DFT results

| Crystal | Symmetry | System | Method | Result | measured |
|---|---|---|---|---|---|
| spinel Sn3N4 | Fd-3m | on the r2SCAN structure | G₀W₀@r2SCAN | theoretical minimum direct energy gap 1.58 eV | band gap 1.6 eV (powder, soft X-ray absorption and emission spectroscopy) |
| tetragonal ZnIn2GeN4 | I-42m, #121 | - | HSE | theoretical minimum direct energy gap 1.52 eV | - |
| Mg4Al6O12S | I-43m | - | HSE | theoretical minimum direct energy gap 5.52 eV | - |
| tetragonal NaMg4V3O12 | I-42d, #122 | - | HSE | theoretical minimum direct energy gap 5.03 eV | - |
| triclinic Cu2Hg2Cd2In2SnS9 | P1, #1 | - | HSE | theoretical minimum direct energy gap 1.27 eV | - |
| MgSe | P63/mmc | - | HSEsol | theoretical minimum direct energy gap 2.90 eV; crystallographic density Dx 3.55 g/cm³; energy relative to competing phases 56 meV/atom | MgSe (rock salt, Fm-3m): density 4.21 g/cm³; MgSe (zinc blende, F-43m): band gap 4.05 eV (300 K) |
| monoclinic SrYAgSe3 | C2/m, #12 | - | HSE | theoretical minimum direct energy gap 1.59 eV; theoretical fundamental gap including spin–orbit effects 1.50 eV | - |
| monoclinic C8H16O5Sn | C2/c, #15 | - | HSE | theoretical minimum direct energy gap 4.82 eV; theoretical fundamental gap including spin–orbit effects 4.76 eV; theoretical smallest same-k valence-to-conduction gap with SOC 4.82 eV | - |
| Rb2Ce2USe6 | C2/m | - | HSE | theoretical minimum direct energy gap 2.65 eV | - |
| Li3Al3SiO8 | R-3m | - | HSE | theoretical minimum direct energy gap 8.47 eV; theoretical fundamental gap including spin–orbit effects 8.26 eV | - |
| tetragonal ordered In0.5Ga0.5N | I-42d, #122 | - | HSE | theoretical minimum direct energy gap 1.53 eV; crystallographic density Dx 6.65 g/cm³; energy relative to competing phases 73 meV/atom | In0.5Ga0.5N (alloy, wurtzite, P63mc): band gap 1.75 eV (film, 295 K, optical absorption) |
| monoclinic Sn5O6 | Cc, #9 | - | HSE | theoretical minimum direct energy gap 2.64 eV | - |
| Rb2Al2Si3O10 | Fdd2 | - | HSE | theoretical minimum direct energy gap 6.52 eV; theoretical fundamental gap including spin–orbit effects 6.52 eV | - |
| half-Heusler ScAuSn | - | - | HSE | theoretical minimum direct energy gap 1.68 eV | - |
| tetragonal SrLaAlTiO6 | P4mm, #99 | - | HSE | theoretical minimum direct energy gap 3.64 eV; theoretical fundamental gap including spin–orbit effects 3.35 eV; crystallographic density Dx 5.82 g/cm³; energy relative to competing phases 14 meV/atom | - |
| monoclinic tin hexaselenohypodiphosphate | P2_1/c, #14 | using the r2SCAN-rVV10 relaxed structure | r2SCAN0 | theoretical minimum direct energy gap 2.69 eV | band gap 1.73 eV (single crystal) |